Calculated properties

At the r2SCAN level, Mg2 Ru1 Si2 (C2/m, No. 12) shows a V/N of 17 Å³ per atom.
According to HSE06, Mg2 P3 Sb1 Si2 (C2, No. 5) has a V/N of 23 Å³ per atom.
At the r2SCAN level, Mo1 Pt1 Rh2 (Ama2, No. 40) shows a V/N of 14 Å³ per atom.
At the r2SCAN level, Fe4 Ti3 Zn1 (P4/mmm, No. 123) shows a V/N of 13 Å³ per atom.
At the r2SCAN level, TiTaC (P3m1) shows a V/N of 13 Å³ per atom.
Measurements on PdGe (Pnma) find a volume of 15.75 Å³/atom (diffraction). According to vdW-DF2, orthorhombic palladium monogermanide has a V/N of 19 Å³ per atom.
At the PBEsol level, Pt1 Rh5 (P4/mmm, No. 123) shows a V/N of 14 Å³ per atom.
At the r2SCAN level, Zr2CuAs4 (P-4m2) shows a V/N of 19 Å³ per atom.
At the r2SCAN level, Tl4SrZn3F12 (Im-3m) shows a V/N of 15 Å³ per atom.
According to r2SCAN, Bi1 Np1 O4 (P4/mmm, No. 123) has a V/N of 13 Å³ per atom.
According to HISS, Au2 Pt3 Rh3 Zn4 (I4/mmm, No. 139) has a V/N of 14 Å³ per atom.
According to r2SCAN+U, Ni9 O13 Zn2 (C2/m, No. 12) has a V/N of 9 Å³ per atom.